Computed values

| compound | symmetry | method | spin magnetization [T] | experiment |
|---|---|---|---|---|
| brackebuschite (Pb2MnV2O8(OH)) | - | r2SCAN+SOC | 0.24 | - |
| FeCo5Pt6 | Immm | r2SCAN+SOC | 1.15 | - |
| Ti5NbMn6 | Immm | r2SCAN+SOC | 0.29 | - |
| Heusler Ni2MnSb | Fm-3m | r2SCAN+SOC | 0.92 | saturation moment per atom = 0.925 μB (low-temperature magnetization) |